In$_2$Te [C2/m, no. 12] by PBEsol+D3(BJ) → calculated energy gap 0.00 eV
cubic zinc telluride, [110]–[001] shear strain: +3.38% by r²SCAN → calculated energy gap 1.68 eV [expt.: unstrained ZnTe (F-43m): band gap 2.3 eV (300 K)]
Na2BeGeSe3S [P1], +1.5% biaxial strain in the (001) plane by DD-RSH-CAM → calculated energy gap 3.77 eV
CaSnS$_3$ [Pnma, no. 62] by r²SCAN → calculated energy gap 1.13 eV [expt.: CaSnS3 (orthorhombic, Pnma): band gap 1.72 eV (film)]
C13H11CdNO7 [P-1] by HSE → calculated energy gap 3.92 eV
BeMgZn$_2$Te$_4$ [P-42m, no. 111] by r2SCAN0 → calculated energy gap 3.55 eV
Ga$_2$AlP$_3$ [I-4m2, no. 119], at a pressure of 4.5 GPa by M08-HX → calculated energy gap 3.96 eV
Ba$_2$SeS$_6$ [P-1, no. 2] by HSE → calculated energy gap 2.00 eV
MgGa2Se4 [I-4] by HSE → calculated energy gap 2.97 eV [expt.: band gap 2.96 eV (defect chalcopyrite-like, tetragonal, powder, 300 K, UV-Vis-NIR diffuse reflectance)]
SrCdSnSe$_4$ [Ama2, no. 40] by an optimally tuned hybrid with spin-orbit coupling → calculated energy gap 3.00 eV [expt.: SrCdSnSe4 (orthorhombic): band gap 1.54 eV]
Ba$_2$BiAlS$_5$ [Pnma, no. 62] by HSE → calculated energy gap 3.32 eV
KBa$_2$AcS$_4$ [P2/m, no. 10] by HSE → calculated energy gap 2.53 eV
HfPt2Se3Te3 [Cm] by rVV10 → calculated energy gap 0.00 eV
Ba$_2$AsTe$_4$ [P2$_1$/m, no. 11] by HSE → calculated energy gap 0.00 eV
CaGaF$_5$ [P2$_1$2$_1$2$_1$, no. 19] by HSE → calculated energy gap 8.44 eV
KPbIrH6 [F-43m] by LC-ωPBE → calculated energy gap 7.80 eV